Simulation summary

At the PBEsol level, CoNiO3 (R-3) shows an electronic DOS in a window of about ±0.2 eV centered on the Fermi energy of 0.450 states/eV per atom, a spin polarization near the Fermi level of 75.53 % and a largest atomic spin magnetic moment of 0.746 Bohr magnetons.

At the r2SCAN level, Fe7Ir (Im-3m) shows an E_form of -0.1 eV per atom.

At the PBEsol level, NaFeO2 (R-3m) (fixed NaCoO2 cell) shows a net magnetization of 0.2 μB/atom. Experimentally, unstrained NaFeO2 (R-3m) has a saturation moment per atom of 1.25 μB (in a saturating field, pulsed-field magnetization to 25 T).

According to HSE06 with spin–orbit coupling, electrons as charge carriers in double perovskite Sr2LaBiO6 has an absolute Seebeck coefficient S(T = 600 K) at doping level N = 1e+18 cm⁻³ of -555 uV/K, an absolute Seebeck coefficient S(T = 600 K) at doping level N = 1e+19 cm⁻³ of -360 uV/K, an absolute Seebeck coefficient S(T = 600 K) at doping level N = 1e+20 cm⁻³ of -194 uV/K and an absolute Seebeck coefficient S(T = 600 K) at doping level N = 1e+21 cm⁻³ of -83 uV/K.